ZnSiAsP (space group I212121) / r2SCAN meta-GGA / incompressibility 85 GPa
Mn2Co21B6 (space group Fm-3m) / r2SCAN meta-GGA / first moment of the normalized manganese partial phonon density of states 197 1/cm / first moment of the normalized cobalt partial phonon density of states 211 1/cm / first moment of the normalized boron partial phonon density of states 485 1/cm
Mg2Sc3AlO8 (space group R-3m) / SevenNet-l3i5 (machine-learned potential) / frequency of the lowest Γ-point optical mode (negative values denote imaginary frequencies) 127.1 1/cm
La3CoBi (space group I4/mcm) / r2SCAN+rVV10 / D(EF) 0.55 per eV per atom
Sb2SiTe4 (space group R-3m), hole carriers / r2SCAN + SOC (remark: The undoped crystal's own electrons and holes change the coefficient by 10 μV/K or more up to 10¹⁸ per cm³ at 300 K, up to 10¹⁹ at 600 K and up to 10²⁰ at 900 K, and the second set's often at heavier doping and lower temperature too. Those values hang on the gap, and on giving electrons and holes the same relaxation time. r2SCAN usually makes a gap too narrow. HSE06 gives these bands a gap of 0.13 eV) / Seebeck coefficient at 900 K and a carrier concentration of 1e+20 cm⁻³ 172 uV/K
Ruddlesden–Popper Sr4Ti3O10 / an optimally tuned hybrid with spin-orbit coupling / calculated bandgap 3.8 eV [measured: Sr4Ti3O10 (I4/mmm): band gap = 3.39 eV (film, 49.3 nm, in the basal plane, ellipsometry and reflectivity)]
Pnma Ca2Sn(100) on P4/nmm BaHCl(001) / r2SCAN+rVV10 / separation work 0.422 J/m² / shortest film–substrate distance 2.72 Å / potential step due to the interface dipole 0.198 eV
(101) Sr24Hf5VO36 surface (space group P-1) / r2SCAN meta-GGA / surface energy 1.0 J/m²
CuScSe2 (space group Pnma) / r2SCAN shifted to the HSE06 gap / refractive index n (λ → ∞) 3.01 / electronic part of the relative permittivity (εel) 9.05 / optical constant n at 589 nm 3.74 / zero-frequency electronic birefringence Δn(0) 0.146 / optical birefringence at 589 nm 0.317 / direct absorption onset at α = 1 μm⁻¹ 2.13 eV
MgZnSeTe (space group R3m), +1.6% biaxial strain in the (0001) plane, other dimensions held / DSH / calculated minimum vertical band gap 2.777 eV
Ba4SrAu3 (space group Cc) / r2SCAN meta-GGA / density of states at the Fermi energy including spin-orbit interaction 0.66 per eV per atom
Sc2Rh (space group I4/mcm) / r2SCAN meta-GGA / plasma energy ħω_p 3.12 eV / rms band velocity at the Fermi level 2.71 ×10⁵ m/s / ρλ 15.4 ×10⁻¹⁶ Ω m² / lowest Drude plasma frequency 2.66 eV / max. plasma freq. 3.32 eV / ρλ product along the best axis 13.9 ×10⁻¹⁶ Ω m²
NiCu3 (space group Pm-3m) / r2SCAN meta-GGA / incompressibility 179 GPa
Sc10Ge3Te3 (space group P-62m) / r2SCAN meta-GGA / Sc 3d projected DOS at the Fermi level (states/eV per Sc atom) 0.73 / Ge 4s projected DOS at the Fermi level (states/eV per Ge atom) 0.004 / Ge 4p projected DOS at the Fermi level (states/eV per Ge atom) 0.072 / Te 5s projected DOS at the Fermi level (states/eV per Te atom) 0.008 / Te 5p projected DOS at the Fermi level (states/eV per Te atom) 0.044
chalcopyrite AgGaSe2 (space group I-42d), on the r2SCAN structure / HSE06 with spin-orbit coupling / calculated minimum vertical gap between the valence and conduction bands 1.34 eV [measured: band gap = 1.82 eV (chalcopyrite)]
TaB2 (space group I41/amd) / r2SCAN meta-GGA / highest phonon energy ħω_max 97 meV
MgHgCd2S4 (space group I-42m) / r2SCAN+rVV10 / 5d orbital population per Hg atom (occupied states) 10 / Hg 5d-band center vs. VBM (occupied states) -5.92 eV / 4d orbital population per Cd atom (occupied states) 10 / Cd 4d-band center vs. VBM (occupied states) -7.49 eV / 3p orbital population per S atom (occupied states) 5.2 / S 3p-band center vs. VBM (occupied states) -1.98 eV
Pb2O3 (space group R-3), 300 K / r2SCAN+rVV10 / 100 × F_cubic/F_harmonic at classical thermal displacements 18 / percentage share of four-phonon interactions in the scattering of heat-conducting phonons 5 / wave-like tunneling share of κL in percent 7
K4Au2BiAs (space group Amm2) / r2SCAN+rVV10 / 3p orbital population per K atom (occupied states) 6.0 / K 3p-band center vs. VBM (occupied states) -14.77 eV / 5d orbital population per Au atom (occupied states) 9.8 / Au 5d-band center vs. VBM (occupied states) -3.72 eV / 6s orbital population per Bi atom (occupied states) 1.8 / Bi 6s-band center vs. VBM (occupied states) -10.18 eV
Sr3CdPtO6 (space group R-3c) / r2SCAN meta-GGA / average volume per atom 14 Å3/atom [measured: volume = 14.14 Å³/atom (293 K, diffraction)]
AgTe2Se4 (space group P-1) / r2SCAN+rVV10 / C44 19.2 GPa / C55 16.0 GPa / C66 14.6 GPa / C14 -3.4 GPa / C15 -0.2 GPa / C16 -1.4 GPa
MnPd2In (space group Fm-3m), -0.75% biaxial strain in the (001) plane / DFT (PBEsol) / electronic density of states near the Fermi level (within about 0.2 eV) 0.478 states/eV per atom / Fermi velocity averaged over the Fermi surface 6.925 10⁵ m/s / degree of spin polarisation around EF -22.47 % / maximum atom-resolved spin moment 3.956 μB / E_strained − E_unstrained 0.356 meV atom⁻¹ / average in-plane stress (σxx + σyy)/2 (tensile > 0) -0.205 GPa [measured: unstrained MnPd2In (cubic, Fm-3m): ordered moment = 4.3 μB (for Mn, 4.2 K)]
Sr4Nb2O9 (space group P63/m), chlorine replacing oxygen (Cl_O), Wyckoff 12i, at 0.08 0.35 0.6 in direct coordinates / r2SCAN with HSE06 band edges / ZPL position for hole capture by a center of charge 0 3.90 eV / lattice relaxation energy for hole capture by the 0 charge state 1.19 eV / average phonon energy for hole capture in charge state 0 61 meV / photoluminescence peak energy for radiative recombination of a valence-band hole with the defect in charge state 0 2.71 eV / luminescence band width at 300 K for capture of a hole by the defect with charge 0 0.70 eV
tetragonal TaNi2(110) with a cubic NiSi2(111) overlayer / r2SCAN+rVV10 / separation work 3.67 J/m² / shortest film–substrate distance 2.26 Å / interfacial contact potential -0.131 eV
KCeNpS4 (space group Imma) / HSE06 hybrid DFT / calculated minimum vertical gap between the valence and conduction bands 2.11 eV
B27 TiSi, neutral vacancy on the silicon sublattice (V_Si), Si-rich chemical potentials / r2SCAN meta-GGA / defect formation enthalpy ΔHf 2.8 eV
La3Ru3Zn8 (space group Immm) / r2SCAN meta-GGA / absorption cross section per particle volume (C_abs/V) for a small sphere immersed in water, 400 to 700 nm 18 μm²/μm³ / absorption cross section per particle volume (C_abs/V) for a small sphere immersed in water, 700 to 1350 nm 4.5 μm²/μm³
LiNb3O8 (space group P21/c) / r2SCAN+D3 / calculated minimum vertical gap between the valence and conduction bands 3.67 eV [measured: band gap = 3.71 eV (powder, diffuse reflectance)]
Cs2Si(OH)6 (space group R-3) / r2SCAN meta-GGA / hole effective mass in the ab plane 15 m₀ / mh* (∥ c) 17 m₀
C2H18CdN2O12S2 (space group P-1), at 1 gigapascals / rVV10 (remark: doubtful: the cell isn't fully relaxed) / average volume per atom 9 Å3/atom [measured: C2H18CdN2O12S2 (P-1) at ambient pressure: volume = 9.09 Å³/atom (293 K, diffraction)]
ZrAgAu (space group P-6m2) / r2SCAN meta-GGA / real relative permittivity (n² − k²) at 633 nm -4.6 / imaginary part of the dielectric constant at a wavelength of 633 nm 31
C2H10CeCl3O3 (space group P-1) / r2SCAN+rVV10 / C45 -0.1 GPa / C46 0.7 GPa / C56 -0.4 GPa